DFT results

## BaAgVTe3 (P21/m)
r2SCAN+rVV10 results
energy of formation: -0.9 eV/atom

## Sr2PtAmO6 (P21/c)
r2SCAN results
electron density of states mass: 6.6 m_e
effective density of conduction states at 300 K: 4.2e+20 per cm³
distance to the next conduction band of its spin: 0.00 eV
distance to the conduction bottom of the other spin: 1.58 eV
hole mass: 2.8 m_e
hole density of states mass: 4.8 m_e

## intermetallic Ca6Cu2Sn7 (C2/m), (201)-oriented surface, outermost layer half a plane of Sn, subsurface Ca
r2SCAN results
work function: 3.1 eV

## hafnium tantalum silicide HfTaSi, slab cut parallel to the (100) plane, approximately 11 Å thick, indexed in the ordered unit cell, with Nb on the outermost Ta sites
PBEsol results
density of states within about 0.2 eV of the Fermi level: 0.747 states/eV per atom

## zirconium palladium phosphide Zr3Pd4P4 (Pm)
r2SCAN results
states at the Fermi level per eV per atom of its element (Zr 4d): 0.20
states at the Fermi level per eV per atom of its element (Pd 4d): 0.072
states at the Fermi level per eV per atom of its element (P 3p): 0.066

## SbSe3V (Pnma)
r2SCAN+rVV10 results
magnetisation: 0.20 T

## C52H46O4 (P-1)
HSE06+D3 results
lattice constant a: 8.810 Å
lattice constant b: 9.108 Å
lattice constant c: 11.83 Å
density: 1.295 g/cm³
mean distance to the nearest neighbour: 1.128 Å
measured: a = 8.924, b = 9.155, c = 11.963 Å (single crystal, 100 K, single-crystal X-ray diffraction, on the paper's own axes)

## BaO6SiTe (P312), T/K = 600
r2SCAN results
frequency below which heat is carried in 100 nm grains (50%): 93 cm-1
frequency below which heat is carried in 100 nm grains (90%): 308 cm-1

## calcium niobium vanadium oxide CaNbVO6 (P-31c)
HSE06 results
calculated least direct gap: 3.68 eV
calculated band gap with spin-orbit coupling: 3.57 eV

## rhodium indium phosphide Rh2InP (Pmmn), (100)-oriented surface, t_film = 7.1 Å
LDA results
work function: 4.7 eV

## barium gold scandium telluride BaAuScTe3 (Pnma)
r2SCAN+rVV10 results
field gradient Vzz (Ba): 3.90 ×10²¹ V/m²
field gradient's asymmetry (Ba): 0.04
quadrupole coupling size (Ba): 22.3 MHz
highest NQR line (Ba): 11.1 MHz
field gradient Vzz (Sc): -1.61 ×10²¹ V/m²
field gradient's asymmetry (Sc): 0.29

## lithium yttrium telluride LiY3Te4 (I4/mmm)
r2SCAN+rVV10, for the best-conducting or the mean polarisation results
energy of the lowest plasmon for the best-conducting or the mean polarisation: 1.56 eV

## MgHgTe2 (P-4m2), -1% biaxial strain in the (001) plane
BLYP results
lowest optical phonon at the zone centre (negative if imaginary): 27.59 cm⁻¹

## CaHfO8P2 (C2/m)
r2SCAN results
electrons per atom (filled shells, Hf 5d): 1.7
band centre from the valence band top (filled shells, Hf 5d): -4.29 eV
electrons per atom (filled shells, P 3p): 1.0
band centre from the valence band top (filled shells, P 3p): -5.07 eV
electrons per atom (filled shells, O 2p): 5.0
band centre from the valence band top (filled shells, O 2p): -2.83 eV

## N2S3Sm4 (C2/m)
r2SCAN results
remark: 4f levels left out
density: 5.87 g/cm³

## Mn3O14P4Sr (P21/c)
r2SCAN+U results
effective density of valence states at 300 K: 5.6e+20 per cm³
distance to the next valence band of its spin: 0.00 eV
distance to the valence top of the other spin: 0.20 eV

## lanthanum palladium gallium silicide La2Pd3GaSi4 (P-4m2)
r2SCAN results
electrons per atom (filled shells, Ga 4s): 1.0
band centre from the Fermi level (filled shells, Ga 4s): -7.30 eV
electrons per atom (filled shells, Ga 4p): 2.1
band centre from the Fermi level (filled shells, Ga 4p): -4.27 eV
electrons per atom (filled shells, Si 3p): 2.8
band centre from the Fermi level (filled shells, Si 3p): -3.40 eV

## hafnium vanadium tin sulfide Hf2VSnS8 (P2/m), 2D slab, 1-layer-thick film
HISS results
net moment: 0.1 μB/atom

## titanium telluride TiTe3 (P4/mmm)
SCAN results
volume: 28 Å³/atom

## V3Se4 (C2/m)
r2SCAN results
mean on site force constant (V): 137 N/m
mean on site force constant (Se): 140 N/m

## palladium nickel silicide Pd2NiSi (Cmcm)
r2SCAN results
states at the Fermi level per eV per atom of its element (Pd 4d): 0.21
states at the Fermi level per eV per atom of its element (Ni 3d): 0.69
states at the Fermi level per eV per atom of its element (Si 3p): 0.29

## BaNaO7ScSi2 (P21/m), neutral oxygen vacancy (site 4 of 5), 24-atom cell, chemical potentials of the pure elements
SOGGA11 results
defect formation energy: 5.2 eV

## nickel indium oxide Ni2In2O7 (Fd-3m), temperature: 900, bands: hse06, carriers: electrons, doping: 19
phonons at Γ and the response to a field (r2SCAN+U) results
static permittivity, as AMSET was given it: 17.4
polar phonon's effective energy: 39 meV

## Nb2PS10 (P21212), sulfur-site fluorine, 4c position, (x, y, z) = (0.19, 0.72, 0.07)
r2SCAN+rVV10 with HSE06 band edges results
remark: further charges may be stable
zero phonon line (electron capture at charge +1): 1.59 eV
relaxation energy (electron capture at charge +1): 0.49 eV
mean phonon energy (electron capture at charge +1): 22 meV
lower bound on the Huang Rhys factor (electron capture at charge +1): 22.2
classical barrier to nonradiative capture (electron capture at charge +1): 0.63 eV
emission peak if radiative (electron capture at charge +1): 1.10 eV